Measurements on Ba3In2O6 (I4/mmm) find a band gap of 2.8 eV (tetragonal, powder). Ba<sub>3</sub>In<sub>2</sub>O<sub>6</sub> (#139) was studied in TASK, where its calculated band-gap energy equals 2.1 eV.
Within r²SCAN+rVV10, B<sub>2</sub>HfMo (#38) (partner: Cu(111), face: (0 0 1)) is found to have a DFT (r2SCAN+rVV10) work of adhesion to the copper (111) surface of 3.70 J/m2 and a wetting ratio with the copper (111) surface calculated using r2SCAN with the rVV10 van der Waals correction of 0.99.
CsCl-type BaTe was studied in r²SCAN+rVV10, where its ratio of bulk modulus to shear modulus equals 1.95, its longitudinal wave speed c<sub>L</sub> equals 3.23 km/s, its transverse sound velocity equals 1.78 km/s, its average elastic wave velocity v<sub>m</sub> equals 1.99 km/s, its Debye temp. equals 177 K and its theoretical minimum κ<sub>L</sub> equals 0.34 W m⁻¹ K⁻¹.
Within r²SCAN shifted to the HSE06 gap, Ag<sub>2</sub>MgS<sub>4</sub>Si (#121) is found to have a calculated absorption onset energy minus bandgap of 0.15 eV, an E<sub>onset</sub> (direct absorption, α = 10/μm) of 4.17 eV, an optical absorption coefficient for vertical transitions at a wavelength of 589 nm of 0.00 per μm and an ideal solar cell efficiency for a 0.5 μm thick absorber with direct absorption only of 6.5 %.